Simulation summary

In the lab, ScRu (Pm-3m) shows a volume of 16.43 Å³/atom (diffraction). When CsCl-type ScRu is calculated with the RPA on the volume (on r2SCAN's orbitals), the volume by the RPA is 16.39 Å³ per atom.

We ran the RPA on the volume (on r2SCAN's orbitals) on wolframite-type gallium orthotantalate and found that its volume by the RPA is 10.59 Å³ per atom.